Simulation summary

With r²SCAN+SOC, we obtain for Cs₅FS₂ in #15 a valence spin splitting of 0.00 meV, a valence spin splitting coefficient α of 0.00 eV Å, a conduction spin splitting of 0.00 meV and a conduction spin splitting coefficient α of 0.00 eV Å.
With r²SCAN, we obtain for TlSc3(BO3)4 in R32 a mean phonon frequency (Tl) of 90 cm-1, a mean phonon frequency (Sc) of 286 cm-1, a mean phonon frequency (B) of 889 cm-1 and a mean phonon frequency (O) of 491 cm-1.
With r²SCAN, we obtain for Al₅CrSc in #123 a unscreened plasma energy of free electrons of 3.47 eV, a least unscreened plasma energy over polarisations of 1.95 eV, a lowest plasmon of 15.76 eV, a plasmonic quality −ε1/ε2 at 633 nm of 0.20, a sunlight absorbed by an opaque piece of 41 % and a daylight through a 10 nm film of 21 %.
Calculations on Ga₂Mn₅Si in #63 with r²SCAN (remark: the magnetic order is undecided) yield a net moment of 0.00 μB/atom.
With a learned potential, on slabs that it relaxed and DFT didn't, we obtain for Ba₄CaOSiTe₂ in #140 (face: (0 0 1)) a mean surface energy of the equilibrium shape, from slabs that a learned potential relaxed and DFT didn't of 0.46 J/m², a share of the equilibrium shape on its main form of face, from slabs that a learned potential relaxed and DFT didn't of 73 %, a flatness of the equilibrium shape, from slabs that a learned potential relaxed and DFT didn't of 1, an elongation of the equilibrium shape, from slabs that a learned potential relaxed and DFT didn't of 1.05, a sphericity of the equilibrium shape, from slabs that a learned potential relaxed and DFT didn't of 0.90 and a share of the equilibrium shape on {001}, from slabs that a learned potential relaxed and DFT didn't of 0.00 %.
Calculations on WAs in P63/mmc with r²SCAN yield a computed band gap of 0.00 eV.
Calculations on Al₃La₂Pt₄Zn in #115 with r²SCAN yield a field gradient Vzz (La) of -5.18 ×10²¹ V/m², a field gradient's asymmetry (La) of 0.55, a quadrupole coupling size (La) of 25.8 MHz, a highest NQR line (La) of 5.36 MHz, a field gradient Vzz (Zn) of 3.10 ×10²¹ V/m² and a field gradient's asymmetry (Zn) of 0.00.
With r²SCAN+U, we obtain for Br₆CeK₂Tl in #14 a field gradient Vzz (K) of 0.97 ×10²¹ V/m², a field gradient's asymmetry (K) of 0.77, a quadrupole coupling size (K) of 1.41 MHz, a highest NQR line (K) of 0.770 MHz, a field gradient Vzz (Tl) of -3.36 ×10²¹ V/m² and a field gradient's asymmetry (Tl) of 0.52.
Calculations on electrons in Dy2O2(CN2) in P-3m1 with r²SCAN+SOC yield a Seebeck coefficient at 600 K (doping 1e+18 per cm³) of -561 μV/K, a Seebeck coefficient at 600 K (doping 1e+19 per cm³) of -365 μV/K, a Seebeck coefficient at 600 K (doping 1e+20 per cm³) of -186 μV/K and a Seebeck coefficient at 600 K (doping 1e+21 per cm³) of -92 μV/K.
With r²SCAN, we obtain for AgSb(PO4)2 in P-3 a distance to the next valence band of 0.00 eV.
With r²SCAN, we obtain for AgCoSc₂Sn₂ in #156 a nearest neighbours (Co–Sn) of 2.64 Å, a nearest neighbours (Ag–Sn) of 2.71 Å, a nearest neighbours (Sc–Co) of 2.87 Å and a nearest neighbours (Sc–Ag) of 2.89 Å.
With HSE06, we obtain for the (101̄7) surface plane of ordered Mg₀.₅Cd₀.₅O in #166 (half a layer of O termination above Cd, from the bulk band edges) a surface electron affinity of 3.28 eV.
With r²SCAN+rVV10 with HSE06 band edges, we obtain for the point defect Teᵢ in BeCd₃Te₄ in #121 a transition level above valence band (+1/0) of 0.32 eV and a transition level below conduction band (+1/0) of 1.75 eV.
With r²SCAN, we obtain for Ca₆S₃SeTe₂ in #5 (remark: doubtful) a mean electron mass of 0.41 m_e.
Calculations on AuCuGa in #131 with r²SCAN yield a field gradient Vzz (Cu) of -1.29 ×10²¹ V/m², a field gradient's asymmetry (Cu) of 0.00, a quadrupole coupling size (Cu) of 6.86 MHz, a highest NQR line (Cu) of 3.43 MHz, a field gradient Vzz (Ga) of 15.7 ×10²¹ V/m² and a field gradient's asymmetry (Ga) of 0.23.
With DD-RSH-CAM, we obtain for the point defect B_O in bixbyite O₃Sc₂ a zero phonon line (hole capture at charge +2) of 4.75 eV, a relaxation energy (hole capture at charge +2) of 0.99 eV, a mean phonon energy (hole capture at charge +2) of 66 meV, a lower bound on the Huang Rhys factor (hole capture at charge +2) of 15.1, a classical barrier to nonradiative capture (hole capture at charge +2) of 3.54 eV and an emission peak if radiative (hole capture at charge +2) of 3.75 eV.
With HSE06, we obtain for CaMg2MnSe4 in I4/mmm a computed least direct gap of 2.63 eV.
Calculations on ClHOSn in #12 with r²SCAN+rVV10 yield a hole mass (along a) of 0.53 m_e, a hole mass (normal to the ab plane) of 3.1 m_e and a hole mass (along b) of 5.5 m_e.
With LDA, we obtain for MgZnPt6 in Fm-3m an elastic Debye temperature of 310.8 K.
With r²SCAN+rVV10 shifted to the HSE06 gap, we obtain for Cl₄InTl in #141 a refractive index at 589 nm (across c) of 1.80 and a refractive index at 589 nm (along c) of 1.81.
With r²SCAN, we obtain for Sc2PdCu2 in P4/mbm a states at the Fermi level of 0.76 per eV per atom.
With r²SCAN+SOC, we obtain for the point defect Si_C in CLu₃Tl in #221 (1 out of 8) (remark: doubtful: it includes the strain energy of another functional's geometry) a substitution energy of 2.75 eV.
With r²SCAN+U, we obtain for CoF₆Mn in #2 a bulk modulus of 37 GPa.
Calculations on holes in F₈Ge₃ in #14 with HSE06+SOC yield a highest power factor over relaxation time (300 K) of 8.6 ×10¹⁰ W/(m K² s), a highest power factor over relaxation time (600 K) of 16 ×10¹⁰ W/(m K² s) and a highest power factor over relaxation time (900 K) of 20 ×10¹⁰ W/(m K² s).
Calculations on Br₃CrIn in #14 with r²SCAN+U+rVV10 yield a band centre from the valence band top (filled shells, Br 4p) of -3.14 eV.
Calculations on MnCo2PtN in P4/mmm with r²SCAN yield a magnetisation of 1.51 T and a spin polarisation at Fermi level of -55 %.
Calculations on As₄Au₃MgSr₂ in #115 with r²SCAN yield a reflectance (450 nm) of 38 %, a reflectance (550 nm) of 37 %, a reflectance (633 nm) of 40 % and a reflectance (650 nm) of 40 %.
Calculations on OSi₁₀Sr₁₀ in #71 with r²SCAN yield a bulk modulus of 49 GPa.
With r²SCAN, we obtain for Ag₂CuS₄Te in #82 a field gradient Vzz (Cu) of -2.41 ×10²¹ V/m², a field gradient's asymmetry (Cu) of 0.00, a quadrupole coupling size (Cu) of 12.8 MHz, a highest NQR line (Cu) of 6.42 MHz, a field gradient Vzz (Te) of 2.76 ×10²¹ V/m² and a field gradient's asymmetry (Te) of 0.00.
As measured, B3Co7Y2 (P6/mmm) has a saturation moment per atom of 0.1767 μB (polycrystal, 4.2 K, magnetisation to 9 T). Calculations on B₃Co₇Y₂ in #191 with r²SCAN yield a magnetisation of 0.48 T.
Calculations on ordered Sn₀.₁Ge₀.₃Si₀.₆ in #44 (+3% isotropic strain within the (100) plane) with PBEsol yield a lowest optical phonon at the zone centre (negative if imaginary) of 54.52 cm⁻¹.
Calculations on Br₄Na₁₀O₃ in #139 with HSE06 yield a computed least direct gap of 3.39 eV and a computed band gap with spin-orbit coupling of 3.38 eV.